DFT results

crystal, space group, functional, remark, result
Cs3F7Os, "P4/mbm, #127", r2SCAN, -, energy above the convex hull 0.0 meV per atom; cohesive energy per atom 4.08 eV atom⁻¹; crystallographic density D_x 5.28 g cm⁻³; formation energy per atom including spin-orbit coupling -2.602 eV atom⁻¹
C12H13CdI2N5, "P-1, #2", r2SCAN+rVV10, -, energy above the convex hull 212 meV per atom; cohesive energy per atom 4.65 eV atom⁻¹; crystallographic density D_x 2.42 g cm⁻³; formation energy per atom including spin-orbit coupling -0.069 eV atom⁻¹
AlCs2RbSb2, "Ibam, #72", r2SCAN+rVV10, -, energy above the convex hull 0.0 meV per atom; cohesive energy per atom 2.55 eV atom⁻¹; crystallographic density D_x 4.11 g cm⁻³; formation energy per atom including spin-orbit coupling -0.595 eV atom⁻¹
Tl3CoBr5, I4/mcm, r2SCAN+U+rVV10, -, energy above the convex hull 0.0 meV per atom; crystallographic density D_x 6.43 g cm⁻³; formation energy per atom including spin-orbit coupling -0.804 eV atom⁻¹
NNb2O5Y, "P1, #1", r2SCAN, -, energy above the convex hull 65 meV per atom; cohesive energy per atom 6.90 eV atom⁻¹; crystallographic density D_x 5.55 g cm⁻³
CaCrLaO6Ta, "Pc, #7", r2SCAN+U, -, energy above the convex hull 70 meV per atom; crystallographic density D_x 6.56 g cm⁻³; formation energy per atom including spin-orbit coupling -3.207 eV atom⁻¹
Ti(SO4)2, C2/m, r2SCAN+rVV10, -, energy above the convex hull 106 meV per atom; cohesive energy per atom 4.89 eV atom⁻¹; crystallographic density D_x 2.88 g cm⁻³
Ba4LaNb3O15Ti, "P3m1, #156", r2SCAN, -, energy above the convex hull 15 meV per atom; cohesive energy per atom 6.57 eV atom⁻¹; crystallographic density D_x 6.25 g cm⁻³
Mn3Fe2O8, C2/m, r2SCAN+U, -, energy above the convex hull 73 meV per atom; crystallographic density D_x 4.95 g cm⁻³
Ce6O12W, "R-3, #148", r2SCAN+U, "One compound that might be among its lowest competing phases, Ce16O27 (from the Materials Project, space group P1, with 86 atoms in its primitive cell), went uncalculated, so the energy above the hull may be too low", energy above the convex hull 8 meV per atom
CaH6KRh, "F-43m, #216", r2SCAN, -, energy above the convex hull 0.0 meV per atom; cohesive energy per atom 3.02 eV atom⁻¹; crystallographic density D_x 2.95 g cm⁻³
BaCuLaS2Te, "Cmcm, #63", r2SCAN+rVV10, -, energy above the convex hull 66 meV per atom; cohesive energy per atom 5.01 eV atom⁻¹; crystallographic density D_x 5.03 g cm⁻³; formation energy per atom including spin-orbit coupling -1.799 eV atom⁻¹
C14H14INO, "P21, #4", r2SCAN+rVV10, -, energy above the convex hull 206 meV per atom; cohesive energy per atom 4.91 eV atom⁻¹; crystallographic density D_x 1.82 g cm⁻³; formation energy per atom including spin-orbit coupling -0.076 eV atom⁻¹
Ca3La2Y2, Cmmm, r2SCAN, -, energy above the convex hull 63 meV per atom; cohesive energy per atom 3.13 eV atom⁻¹; crystallographic density D_x 3.52 g cm⁻³
Ba2O3Ru, "Immm, #71", r2SCAN, -, energy above the convex hull 87 meV per atom; cohesive energy per atom 5.32 eV atom⁻¹; crystallographic density D_x 6.67 g cm⁻³
Rb8SSb2, "Immm, #71", r2SCAN+rVV10, -, energy above the convex hull 20 meV per atom; cohesive energy per atom 2.08 eV atom⁻¹; crystallographic density D_x 3.46 g cm⁻³; formation energy per atom including spin-orbit coupling -0.691 eV atom⁻¹